Calculated properties

Ag3Pd2 (C2/m, monoclinic)
functional: EAM (force field)
volume: 16 Å³ per atom

BaO6Sb2Sr (Cm, monoclinic)
functional: PBEsol
volume: 15 Å³ per atom

Ba3FeO7Sb (I4mm, tetragonal)
functional: r2SCAN+U
volume: 15 Å³ per atom

cubic perovskite O3SiSr, P = 10 GPa
functional: AFQMC
volume: 9 Å³ per atom
observed: O3SiSr (C2/c) at ambient pressure: volume 14.87 Å³/atom (293 K, diffraction)

Sc6SnP2S3 (C2/m)
functional: r²SCAN
volume: 19 Å³ per atom

YScAl2 (P4/mmm)
functional: r²SCAN
volume: 21 Å³ per atom

O6SY2 (C2/c, monoclinic)
functional: r²SCAN
volume: 12 Å³ per atom

Ni2BiSb (P-6m2)
functional: r²SCAN
volume: 18 Å³ per atom

LiNb3O8 (Cm)
functional: SevenNet-0 (machine-learned potential)
volume: 14 Å³ per atom
observed: LiNb3O8 (P21/c): volume 11.39 Å³/atom (diffraction)

LuN2OTa (Fmmm, orthorhombic)
functional: r²SCAN
volume: 12 Å³ per atom

CoFe14Ge (Cmmm, orthorhombic)
functional: r²SCAN
volume: 12 Å³ per atom

Eu3S9Sb4 (Pnma, orthorhombic)
functional: HSE06
volume: 25 Å³ per atom
observed: volume 24.77 Å³/atom (diffraction)

LaCoIr (Imma), at 5 GPa
functional: r2SCAN+SOC
volume: 17 Å³ per atom

As4Sn3 (P-43m, cubic)
functional: LDA
volume: 26 Å³ per atom

Ca3SiO (Pm-3m)
functional: MS1
volume: 21 Å³ per atom
observed: Ca3SiO (Pnma): volume 20.98 Å³/atom (diffraction)

CsPbSe4V (P21/m, monoclinic)
functional: r2SCAN+rVV10
volume: 32 Å³ per atom

PPdRh (Pnma, orthorhombic)
functional: r²SCAN
volume: 14 Å³ per atom

MnPd5 (Amm2, orthorhombic)
functional: r²SCAN
volume: 15 Å³ per atom

BrCl3Li2Zn (Cm, monoclinic)
functional: vdW-DF-cx
volume: 24 Å³ per atom

AgIrSc2 (Immm, orthorhombic)
functional: PET-OMat-S (machine-learned potential)
volume: 18 Å³ per atom

CCa2La4NSn2 (I4/mmm, tetragonal)
functional: SevenNet-l3i5 (machine-learned potential)
volume: 27 Å³ per atom

La8As2Te4SeS (C2/m)
functional: PET-OMat-S (machine-learned potential)
volume: 31 Å³ per atom

GeIn2Ir2RhY3 (Amm2, orthorhombic)
functional: r²SCAN
volume: 20 Å³ per atom

Hf5Zn6Zr (Cmmm, orthorhombic)
functional: r²SCAN
volume: 18 Å³ per atom